Computed values

ZnPt₅Fe₂ (space group #139) (magnetic ordering: ferromagnetic) was studied in mBEEF, where its volume per atom equals 13.9 Å³/atom.
Within SCAN+rVV10, pyrite-type SiN₂ (under biaxial strain of -2.4% in the (001) plane) is found to have an effective mass of electrons of 0.68 m_0.
A neutral B interstitial in WB4 (space group P63/mmc) (40-atom cell, W-rich) was studied in SevenNet-0 (machine-learned potential), where its ΔEf equals 2.17 eV.
Within r2SCAN + SOC, mobile electrons in In₂Se₅ (space group #9) is found to have a S (300 K, doping 1e+18 cm⁻³) of -365 μV K⁻¹, a S (300 K, doping 1e+19 cm⁻³) of -181 μV K⁻¹, a S (300 K, doping 1e+20 cm⁻³) of -64 μV K⁻¹ and a S (300 K, doping 1e+21 cm⁻³) of -42 μV K⁻¹.
titanite-type AlCaSiO₄F was studied in a hybrid's calculation of manganese's light (HSE06 ΔSCF on r2SCAN+U's structure, scaled to measurement), where its photon energy of Mn(II) emission equals 2 eV.
Ga₂MgSr₂ (space group #12) was studied in r2SCAN, where its elastic stiffness C44 equals 24.6 GPa, its elastic stiffness C55 equals 16.7 GPa, its elastic stiffness C66 equals 26.8 GPa, its elastic stiffness C15 equals -7.7 GPa, its elastic stiffness C25 equals 6.3 GPa and its elastic stiffness C35 equals -5.7 GPa.
SnAg₃Te₄ (space group #31) was studied in r2SCAN+rVV10, where its worst-axis ρ0λ equals 49.1 ×10⁻¹⁶ Ω m².
AuNi₆Fe₂ (space group #12) was studied in r2SCAN, where its magnetisation μ0M equals 1.14 T and its P(EF) equals -62 %.